r2SCAN gives orthorhombic Sr4MgSi2N6 (Fddd) (600 K) a lattice thermal conductivity κ_L of 2.2 W/(m K), an isotopically pure lattice thermal conductivity of 2.3 W/(m K), a κ_lat (grain size 100 nm) of 2.0 W/(m K), a phononic thermal diffusivity of 0.91 mm²/s, an isochoric heat capacity per unit volume of 2.46 MJ/(m³ K) and a heat-capacity-weighted anharmonic phonon linewidth as a percentage of frequency of 4.1. r2SCAN predicts that trigonal magnesium carbonate (P321) (300 K) has an a-axis lattice thermal conductivity of 10 W/(m K), a phonon thermal conductivity along b of 10 W/(m K) and a κ_L along c of 8.2 W/(m K). Measurements on MgCO3 (magnesite, R-3c) find a thermal conductivity of 5.82 W/(m K) (298 K, natural) and a thermal conductivity of 5.83 W/(m K) (polycrystal, 298 K, average over crystal orientations). r2SCAN+rVV10 gives hexagonal tungsten diselenide (P63mc) (300 K) a lattice thermal conductivity κ_L of 38 W/(m K), an isotopically pure lattice thermal conductivity of 41 W/(m K), a κ_lat (grain size 100 nm) of 15 W/(m K), a phononic thermal diffusivity of 21 mm²/s, an isochoric heat capacity per unit volume of 1.84 MJ/(m³ K) and a heat-capacity-weighted anharmonic phonon linewidth as a percentage of frequency of 0.22. When WSe2 (P63/mmc) is measured, the thermal conductivity is 40 W/(m K) (in the basal plane, 295 K, time-domain thermoreflectance). r2SCAN+U predicts that nickel orthosilicate olivine (600 K) has a lattice thermal conductivity κ_L of 6.0 W/(m K), an isotopically pure lattice thermal conductivity of 6.1 W/(m K), a κ_lat (grain size 100 nm) of 4.4 W/(m K), a phononic thermal diffusivity of 1.6 mm²/s, an isochoric heat capacity per unit volume of 3.65 MJ/(m³ K) and a heat-capacity-weighted anharmonic phonon linewidth as a percentage of frequency of 2.8. r2SCAN predicts that triclinic ZnTaO3F (P-1) (300 K) has an a-axis lattice thermal conductivity of 3.7 W/(m K), a phonon thermal conductivity along b of 2.1 W/(m K) and a κ_L along c of 3.3 W/(m K). r2SCAN+rVV10 gives monoclinic SrAg2SnSe2S2 (C2) (300 K) a lattice thermal conductivity κ_L of 0.53 W/(m K), an isotopically pure lattice thermal conductivity of 0.53 W/(m K), a κ_lat (grain size 100 nm) of 0.48 W/(m K), a phononic thermal diffusivity of 0.34 mm²/s, an isochoric heat capacity per unit volume of 1.58 MJ/(m³ K) and a heat-capacity-weighted anharmonic phonon linewidth as a percentage of frequency of 7.6. r2SCAN+U gives ilmenite-type sodium manganese trichloride (300 K) a lattice thermal conductivity κ_L of 1.4 W/(m K), an isotopically pure lattice thermal conductivity of 1.4 W/(m K), a κ_lat (grain size 100 nm) of 1.1 W/(m K), a phononic thermal diffusivity of 0.81 mm²/s, an isochoric heat capacity per unit volume of 1.68 MJ/(m³ K) and a heat-capacity-weighted anharmonic phonon linewidth as a percentage of frequency of 5.4. r2SCAN gives monoclinic Cu2ZnSiSe3S (Cm) (300 K) an a-axis lattice thermal conductivity of 5.3 W/(m K), a phonon thermal conductivity along b of 5.2 W/(m K) and a κ_L along c of 5.2 W/(m K). r2SCAN gives monoclinic GePN3 (P21) (600 K) an a-axis lattice thermal conductivity of 23 W/(m K), a phonon thermal conductivity along b of 27 W/(m K) and a κ_L along c of 22 W/(m K). r2SCAN predicts that orthorhombic Mg2TaN3 (Cmc21) (300 K) has a lattice thermal conductivity κ_L of 34 W/(m K), an isotopically pure lattice thermal conductivity of 34 W/(m K), a κ_lat (grain size 100 nm) of 14 W/(m K), a phononic thermal diffusivity of 15 mm²/s, an isochoric heat capacity per unit volume of 2.25 MJ/(m³ K) and a heat-capacity-weighted anharmonic phonon linewidth as a percentage of frequency of 0.59. r2SCAN+rVV10 gives monoclinic Ba6Te2Se3S (C2/m) (300 K) an a-axis lattice thermal conductivity of 2.8 W/(m K), a phonon thermal conductivity along b of 3.1 W/(m K) and a κ_L along c of 2.9 W/(m K). r2SCAN+U predicts that rhombohedral AlCrO3 (R-3) (600 K) has a lattice thermal conductivity κ_L of 14 W/(m K), an isotopically pure lattice thermal conductivity of 14 W/(m K), a κ_lat (grain size 100 nm) of 9.7 W/(m K), a phononic thermal diffusivity of 3.4 mm²/s, an isochoric heat capacity per unit volume of 4.07 MJ/(m³ K) and a heat-capacity-weighted anharmonic phonon linewidth as a percentage of frequency of 1.5. r2SCAN predicts that CdSc2S4 (Fd-3m) (at 300 K) has a lattice thermal conductivity κ_L of 6.8 W/(m K), an isotopically pure lattice thermal conductivity of 6.8 W/(m K), a κ_lat (grain size 100 nm) of 3.5 W/(m K), a phononic thermal diffusivity of 4.0 mm²/s, an isochoric heat capacity per unit volume of 1.68 MJ/(m³ K) and a heat-capacity-weighted anharmonic phonon linewidth as a percentage of frequency of 1.5. r2SCAN gives monoclinic RuAsTe (P21/c) (600 K) an a-axis lattice thermal conductivity of 10 W/(m K), a phonon thermal conductivity along b of 11 W/(m K) and a κ_L along c of 12 W/(m K). r2SCAN predicts that cubic TiRuRhAl (F-43m) (600 K) has a lattice thermal conductivity κ_L of 16 W/(m K), an isotopically pure lattice thermal conductivity of 18 W/(m K), a κ_lat (grain size 100 nm) of 12 W/(m K), a phononic thermal diffusivity of 5.7 mm²/s, an isochoric heat capacity per unit volume of 2.91 MJ/(m³ K) and a heat-capacity-weighted anharmonic phonon linewidth as a percentage of frequency of 0.66. r2SCAN predicts that orthorhombic In2GeS4 (Pnma) (600 K) has a lattice thermal conductivity κ_L of 1.2 W/(m K), an isotopically pure lattice thermal conductivity of 1.2 W/(m K), a κ_lat (grain size 100 nm) of 0.98 W/(m K), a phononic thermal diffusivity of 0.66 mm²/s, an isochoric heat capacity per unit volume of 1.79 MJ/(m³ K) and a heat-capacity-weighted anharmonic phonon linewidth as a percentage of frequency of 5.3.